Cs3Al2As3 in P21/m
functional: r2SCAN+rVV10
EFG tensor eigenvalue V_zz for Al: -1.85 ×10²¹ V/m²
η of the EFG at Al: 0.69
magnitude of e²qQ/h at the Al site: 6.55 MHz
highest-frequency Al NQR line: 1.82 MHz

LaTa(PO4)2(SO4) in Cc
functional: r2SCAN
magnitude of e²qQ/h at the Ta site: 1568 MHz
highest-frequency Ta NQR line: 329 MHz
EFG tensor eigenvalue V_zz for S: -3.37 ×10²¹ V/m²
η of the EFG at S: 0.32
magnitude of e²qQ/h at the S site: 5.65 MHz
highest-frequency S NQR line: 2.88 MHz

C16H20O in P21
functional: r2SCAN+rVV10
average Bader volume of C: 9.9 Å^3
average Bader volume of H: 6.6 Å^3
average Bader volume of O: 15.5 Å^3

RbYO2 in R-3m, V_O center, in the growth regime where the defect forms most readily
functional: r2SCAN with HSE06 band edges
remark: further charges may be stable
charge-state +2 formation energy (E_F at the VB maximum): -4.10 eV
charge-state +1 formation energy (E_F at the VB maximum): -1.45 eV
charge-state 0 formation energy (E_F at the VB maximum): 2.78 eV

MgIn2Se4 in I-42m
functional: HSE06
computed direct band gap: 1.99 eV
computed E_g^SOC: 1.85 eV
computed min. direct gap (incl. SOC): 1.85 eV

TbAs (100) on SrSe (100)
functional: r2SCAN+rVV10
remark: this method failed a lab check: work of separation
ideal work of separation (W_sep): 0.44 J/m²

YZr2B6 in P6/mmm
functional: r2SCAN
EFG tensor eigenvalue V_zz for B: -0.30 ×10²¹ V/m²
η of the EFG at B: 0.40
magnitude of e²qQ/h at the B site: 0.294 MHz
highest-frequency B NQR line: 0.151 MHz

CaAgAuGa2 in Imm2
functional: r2SCAN
average volume per atom: 20.5 Å³/atom

RuRhPt6 in P4/mmm
functional: r2SCAN
D(E_F): 1.28 per eV per atom

CsRbMg2Sb2 in P4mm
functional: HSEsol
bulk elastic modulus: 21 GPa

Ni3Cu3Zn in P63/m
functional: r2SCAN
magnitude of e²qQ/h at the Cu site: 6.76 MHz
highest-frequency Cu NQR line: 3.86 MHz
EFG tensor eigenvalue V_zz for Zn: 1.25 ×10²¹ V/m²
η of the EFG at Zn: 0.05
magnitude of e²qQ/h at the Zn site: 3.68 MHz
highest-frequency Zn NQR line: 1.10 MHz

BaRhF5 in P212121, T = 300 K
functional: r2SCAN
third- to second-order force ratio F_3/F_2 in percent at classical thermal displacements: 19
100 × τ_4ph⁻¹/τ_total⁻¹ for heat-carrying modes: 11
coherences' conductivity κ_C as a percentage of total lattice thermal conductivity: 23

YPd2Sb in I4/mmm
functional: r2SCAN
volumetric mass density: 9.04 g cm⁻³
E_coh: 4.61 eV per atom
electronic DOS g(E_F): 0.239 per eV per atom

Sc4CoNi2Pt in R-3m
functional: r2SCAN
ρλ along the worst axis: 44.3 ×10⁻¹⁶ Ω m²

KZrF5 in P21/c
functional: PBE0
average volume per atom: 16.9 Å³/atom
expt.: KZrF5 (P-1): volume = 13.64 Å³/atom (293 K, diffraction)

YPdGe2 in Cmcm
functional: r2SCAN
interband ε_2 at 0.5 eV: 38
interband ε_2 at 0.75 eV: 41
interband ε_2 at 1 eV: 40
interband ε_2 at 1.25 eV: 23
interband ε_2 at 1.5 eV: 17
interband ε_2 at 2 eV: 15